formula & space group & system & theory & atomic volume [Å^3/atom] & experiment \\
\hline
indium metal & I4/mmm, #139 & - & PET-OMat-S (machine-learned potential) & 27.5 & volume = 26.14 Å³/atom (diffraction) \\
HgSTeZn & P3m1, #156 & - & DFT-LDA & 25.4 & - \\
As₂BGa & P-4m2, #115 & - & GGA-PBEsol & 17.8 & - \\
Li₂MgTl & Fm-3m, #225 & - & GGA-PBEsol & 18.5 & volume = 19.68 Å³/atom (diffraction) \\
aluminium antimonide & F-43m, #216 & - & WC & 29.5 & volume = 28.86 Å³/atom (diffraction) \\
rutile-type palladium difluoride & - & - & PET-OMAD-S (machine-learned potential) & 13.4 & volume = 13.87 Å³/atom (diffraction) \\
LiLuO2 & I41/amd & - & r2SCAN meta-GGA & 11.8 & - \\
CNNaO & R3m, #160 & under biaxial strain of +1% in the (0001) plane & PET-MAD-S 1.6 (machine-learned potential) & 14.1 & unstrained CNNaO (R3m): volume = 13.93 Å³/atom (diffraction) \\
FePW & Pnma, #62 & - & GGA-PBE & 12.2 & - \\
BaHf(BO3)2 & R-3m & - & r2SCAN meta-GGA & 13.0 & BaHf(BO3)2 (R3c): volume = 13.00 Å³/atom (295 K, diffraction) \\
BiNaSn₂Te₄ & R-3m, #166 & - & r2SCAN+rVV10 & 32.3 & - \\
B₂ReY & Pnma, #62 & - & r2SCAN+rVV10 & 12.6 & - \\